DFT results

In4Sn3O12 (space group P-1, #2) / DFT-r2SCAN / average net Bader charge per In atom: 2.00 e / average net Bader charge per Sn atom: 2.56 e / average net Bader charge per O atom: -1.31 e
Y2FeIr3 (space group P63/mmc), double counting: fixed, kelvin: 300 / r2SCAN+DMFT at 300 K with a fixed double counting / magnetic-ion contribution to the states at the poorer edge of the DMFT gap (0 if there is no gap or a wide band sets it): 0.00 %
AgBiSnTe3 (space group P21/m, #11) / r2SCAN+rVV10 / formation energy from the elements: -0.2 eV/atom
amorphous Te79Si21 / DFT-r2SCAN (remark: a learned potential made the glass) / εs: 19.282
NaGa2Br3 (space group I4/mmm, #139) / r2SCAN+rVV10 / Na–Br nearest-neighbor distance: 2.87 Å / Ga–Br nearest-neighbor distance: 3.02 Å
oP10-CrB4(101) grown on tetragonal AlGaAs2(001) [zincblende (100)] / r2SCAN+rVV10 / closest atomic contact across the interface: 2.13 Å / interfacial dipole: 1.07 eV
Na2MnCr2O6 (space group C2/m, #12) / r2SCAN+U / conduction-band effective mass: 4.70 m0
scheelite CaWO4 / revPBE+D3 / average volume per atom: 13 Å³ per atom [observed: volume 13.03 Å³/atom (diffraction)]
a-ZrO2/crystalline MoAlN2 interface, with 4.5 interfacial O atoms per nm² / r2SCAN with HSE06 band edges (remark: a learned potential made the glass; doubtful) / Schottky barrier to the valence band: 3.116 eV
ZrSe2Br2 (space group C2/m, #12) / r2SCAN+D3(BJ) / conduction-band effective mass: 0.75 m0
FeRu (space group Pm-3m, #221) / DFT-r2SCAN / average vacancy-set energy: 2.06 eV
Be2Nb2O7 (space group P-1) / DFT-PBEsol / formation energy from the elements: -2.7 eV/atom
MoSe6ICl6 (space group P-1, #2) / r2SCAN+U+rVV10 / average net Bader charge per Mo atom: 2.14 e / average net Bader charge per Se atom: 0.13 e / average net Bader charge per I atom: 0.16 e / average net Bader charge per Cl atom: -0.51 e
Ba2Ti3O8 (space group C2/m, #12), conduction electrons / HSE06 + spin-orbit coupling / Seebeck coefficient at 900 K and a carrier concentration of 1e+18 cm⁻³: -812 μV/K / Seebeck coefficient at 900 K and a carrier concentration of 1e+19 cm⁻³: -614 μV/K / Seebeck coefficient at 900 K and a carrier concentration of 1e+20 cm⁻³: -416 μV/K / Seebeck coefficient at 900 K and a carrier concentration of 1e+21 cm⁻³: -217 μV/K
C16H11NO3 (space group P-1, #2) / r2SCAN+rVV10 / average net Bader charge per C atom: 0.21 e / average net Bader charge per H atom: 0.12 e / average net Bader charge per O atom: -1.13 e / average net Bader charge per N atom: -1.35 e
VCr2Mn3 (space group P4/mmm, #123) / SCAN / density of electronic states g(E) within roughly 0.2 eV on either side of the Fermi level: 1.187 states/eV per atom
La6YRh4 (space group P1, #1) / DFT-r2SCAN / Drude plasma frequency: 1.74 eV / RMS Fermi velocity: 1.99 ×10⁵ m/s / product of resistivity and mean free path: 34.6 ×10⁻¹⁶ Ω m² / minimum plasma energy ħω_p: 1.58 eV / largest principal value of ωp: 1.92 eV / ρ0λ along the best axis: 29.5 ×10⁻¹⁶ Ω m²
YMoFe11 (space group Imm2) / r2SCAN + spin-orbit coupling / MAE per unit volume: 0.91 MJ/m³ / magnetic anisotropy ΔE: 0.090 meV per magnetic atom / anisotropy field: 1.3 T / magnetic hardness parameter: 0.62 / theoretical maximum energy product: 603 kJ/m³ / spin magnetization μ₀M: 1.74 T [observed: YMoFe11 (tetragonal, I4/mmm): saturation magnetisation 1.12 T]
Pa (space group I4/mmm, #139) / DFT-r2SCAN / G-modulus: 46.6 GPa / Young's modulus E: 121 GPa / Poisson's coefficient ν: 0.30 / ρ: 15.7 g/cc / bulk modulus of elasticity: 100 GPa / universal elastic anisotropy index: 3.1 [observed: density 15.4 g/cm³ (tetragonal, 298 K), bulk modulus 118 GPa (Pa-I, body-centered tetragonal, 298 K, isothermal, Birch-Murnaghan fit, high-pressure X-ray diffraction)]
Ti4V2In3N3 (space group C2/c, #15) / DFT-r2SCAN / average net Bader charge per Ti atom: 1.45 e / average net Bader charge per V atom: 1.08 e / average net Bader charge per In atom: -0.76 e / average net Bader charge per N atom: -1.89 e
NiPS3 (space group C2/m) / r2SCAN+rVV10 / frequency of the highest phonon mode: 596 cm⁻¹ / maximum longitudinal phonon frequency at the Gamma point: 596 cm⁻¹ / mean vibrational frequency: 271 cm⁻¹ / Debye temperature ΘD based on the mean phonon frequency ⟨ω⟩: 519 K / largest gap in the phonon spectrum: 108 cm⁻¹ / energy of zero-point lattice vibrations: 50.3 meV per atom [observed: Debye temperature 210 K (layered van der Waals honeycomb, single crystal, calorimetric, specific heat)]
wurtzite AlN (space group P63mc), vacancy of N next to interstitial H / DFT-r2SCAN / (-1/0) charge transition level above the VBM: 4.14 eV / (-2/-1) charge transition level above the VBM: 4.77 eV
Fm-3m MgSe(100) on F-43m ScPtSb(100) / r2SCAN+rVV10 with HSE06 band edges / VBO (film − the substrate): -2.25 eV / CBO (film − the substrate): -0.495 eV
Y2PtAuIn4 (space group Amm2, #38) / DFT-r2SCAN / average net Bader charge per Y atom: 1.67 e / average net Bader charge per Pt atom: -1.70 e / average net Bader charge per Au atom: -1.53 e / average net Bader charge per In atom: -0.03 e
a-HfO2/crystalline Nb3TaN4 interface / r2SCAN with HSE06 band edges (remark: a learned potential made the glass; doubtful) / Schottky barrier to the valence band: 4.362 eV
Sc5Ni2Si (space group I4/mcm) / DFT-r2SCAN / electronic DOS at the Fermi energy: 0.94 per eV per atom
Y2RuPd (space group P4/mmm, #123) / DFT-r2SCAN / Y 4d projected DOS at the Fermi level (states/eV per Y atom): 0.27 / Ru 4d projected DOS at the Fermi level (states/eV per Ru atom): 0.34 / Pd 4d projected DOS at the Fermi level (states/eV per Pd atom): 0.15
Y2AuGa (space group Amm2, #38) / DFT-r2SCAN / σ_abs/V for a small spherical nanoparticle in water at λ = 400–700 nm: 26 μm²/μm³ / σ_abs/V for a small spherical nanoparticle in water at λ = 700–1350 nm: 6.0 μm²/μm³
gamma-Y2Si2O7, Zr incorporated on the Y sublattice (Zr_{Y}) / r2SCAN with HSE06 band edges / no-phonon line energy for hole trapping by the defect in charge state 0: 5.31 eV / Franck–Condon relaxation energy on hole trapping by the 0 charge state: 1.07 eV / average vibrational quantum for hole capture by a center of charge 0: 79 meV / lower limit of the Huang-Rhys parameter for hole capture at q = 0: 13.5 / classical barrier height Eb for nonradiative h⁺ capture at q = 0: 4.19 eV / vertical emission energy for radiative hole capture by the 0 state: 4.24 eV
Sc12Ni5Ga (space group Immm, #71) / DFT-r2SCAN / unscreened Drude plasma energy: 1.84 eV / lowest principal unscreened plasma frequency: 1.51 eV / ħω of the lowest plasmon: 13.36 eV / plasmonic FOM (−Re ε/Im ε) at 633 nm: 0.12 / opaque-surface solar absorptance α_sol: 43 % / T_vis of a 10 nm film: 27 %
C12H20Cl2CuN4O12 (space group P-1, #2) / r2SCAN+rVV10 / ΔE_hull: 672 meV per atom / cohesive energy (E_coh): 4.05 eV/atom / ρ: 1.91 g/cc
C6Al2Cl10N2S4 (space group P-1), +1% uniaxial strain along [001] / DFT (LDA) / calculated minimum direct band gap: 0.842 eV